Cs2HgPuBr6 in Pmmn was studied in r2SCAN+U, where its nearest-neighbour Pu–Br distance equals 2.76 Å, its nearest-neighbour Hg–Br distance equals 3.52 Å and its nearest-neighbour Cs–Br distance equals 3.66 Å.

Within r2SCAN+U, trigonal U₂NiO₆ in No. 150 is found to have a centroid of the Ni-projected phonon DOS of 212 1/cm, a centroid of the U-projected phonon DOS of 146 1/cm and a centroid of the O-projected phonon DOS of 374 1/cm.

monoclinic Mo₂CrS₄ in No. 15 was studied in r2SCAN, where its μ_0M_s equals 0.40 T and its spin polarisation P(E_F) equals 100 %.

rhombohedral Ga₂Co₄MnZr in No. 166 was studied in r2SCAN, where its highest magnetic moment on any atom equals 3.15 μ_B, its μ_0M_s equals 0.61 T, its modulus of the electron spin polarization P(E_F) equals 60 % and its ferromagnetic stabilization energy relative to the lowest competing magnetic order equals 7 meV per magnetic atom.

Within HSE06, orthorhombic B₄N₃Sb in No. 38 (remark: doubtful: it includes the strain energy of another functional's geometry) is found to have an E_f of -0.11 eV/atom.

trigonal PtBaTeO₆ in No. 149 was studied in MACE-MPA-0 (machine-learned potential), where its E_f equals -1.59 eV/atom.

Within r2SCAN+rVV10, BaGa2Te4 in P4/nbm (at 600 K) is found to have an upper cut-off frequency enclosing 50% of the integrated spectral thermal conductivity κ(ω) of 27 1/cm and an upper cut-off frequency enclosing 90% of the integrated spectral thermal conductivity κ(ω) of 88 1/cm.

Within r2SCAN+rVV10, trigonal SiBi₄Te₇ in No. 164 (-1.5% biaxial strain in the (0001) plane) is found to have an ε_⊥ (normal to the (0001) plane) of 1.601 %.

triclinic barium hexafluoroarsenate in No. 1 was studied in r2SCAN and r2SCAN+rVV10, where its highest linear electro-optical (Pockels) coefficient equals 1.96 pm/V, its max. electro-optic FOM (n³r) equals 5.70 pm/V and its highest n³r normalized by the relative permittivity in the field direction equals 1.17 pm/V.

orthorhombic Ni₄MgO₆ in No. 63 was studied in r2SCAN, where its magnetic moment per atom equals 0.00 μB/atom.

Within r2SCAN+rVV10, Li2AgScI6 in R3 is found to have a distance to the convex hull of 16 meV/atom, an atomisation energy per atom of 3.09 eV/atom, a volumetric mass density of 4.88 g cm⁻³ and a ΔH_f (incl. SOC) of -1.142 eV/atom.

Within PET-MAD-S 1.6 (machine-learned potential), trigonal Lu₃C₂ in No. 164 is found to have an elastic constant C44 of 42.67 GPa, a Poisson's ratio (Voigt–Reuss–Hill average) of 0.238, a polycrystalline P-wave velocity of 3.630 km/s, an aggregate shear-wave velocity V_S of 2.129 km/s and a Debye temperature (elastic) of 266.2 K.

Within r2SCAN + SOC, orthorhombic Sn₂Ga₃Fe₅ in No. 63 is found to have a spin magnetization of 0.89 T.

cubic GaPtCoMn in No. 216 was studied in r2SCAN, where its absorption cross section per particle volume (C_abs/V) for a small sphere immersed in water, 400 to 700 nm equals 12 μm²/μm³ and its absorption cross section per particle volume (C_abs/V) for a small sphere immersed in water, 700 to 1350 nm equals 11 μm²/μm³.

Within r2SCAN, pyrite-type GeN₂ in No. 205 is found to have a pressure coefficient dω/dp of the highest optical phonon of 3.8 cm-1/GPa, a Grüneisen constant of the highest-frequency vibration of 1.06, a lowest Grüneisen parameter among modes from 50 cm-1 upward of 0.77 and a bulk modulus (K) of 274 GPa. When it is measured, the bulk modulus is 284 GPa.

orthorhombic strontium hafnate in No. 63 was studied in PBEsol, where its static ε_r equals 41.6. Measurements on SrHfO3 (Pnma) find a static permittivity of 28 (single crystal).